According to HSE06, Ba₂AgBi (space group Fm-3m) has a computed E_g^dir of 0.76 eV. According to HSEsol, ZnSeS (space group P213) has a computed E_g^dir of 2.24 eV and a density ρ of 5.25 g/cm3. At the HSE06 level, Ruddlesden–Popper Nd₂Ti₂O₅S₂ (remark: 4f levels left out) shows a computed E_g^dir of 2.03 eV. At the rev-vdW-DF2 level, ICl (space group P2₁/c) shows a computed E_g^dir of 1.62 eV. According to HSE06, LiInSi₂N₄ (space group Pc) has a computed E_g^dir of 4.38 eV. According to HSE06, Cs₂CdP₂O₇ (space group Pnma) has a computed E_g^dir of 5.32 eV. At the HSE06 level, CsCu₂Cl₃ (space group Cmcm) shows a computed E_g^dir of 3.66 eV. Experimentally, CsCu2Cl3 (Cmcm) has an optical gap of 4.33 eV (film, 90 K, optical absorption). According to HSE06, Mg₂TaN₃ (space group C2/m) has a computed E_g^dir of 2.54 eV. At the HSE06 level, BaCuSbTe₃ (space group Pmn2₁) shows a computed E_g^dir of 1.07 eV. According to HSE06, Ar4CsKSe (space group P-6m2) has a computed E_g^dir of 2.52 eV. According to PBE, rocksalt BaTe has a computed E_g^dir of 2.00 eV. At the HSE06 level, KNO₂ (space group Imm2) shows a computed E_g^dir of 4.62 eV. According to r²SCAN+rVV10, EuMnSbF (space group P4/nmm) has a computed E_g^dir of 0.12 eV. At the r²SCAN+rVV10 level, Se₂Br₂ (space group Pbcn) shows a computed E_g^dir of 1.92 eV. According to HSE06, Hf₂TiN₄ (space group Imma) has a computed E_g^dir of 1.73 eV. At the r²SCAN+U level, NaFe₂F₆ (space group P4₂nm) shows a computed E_g^dir of 2.93 eV.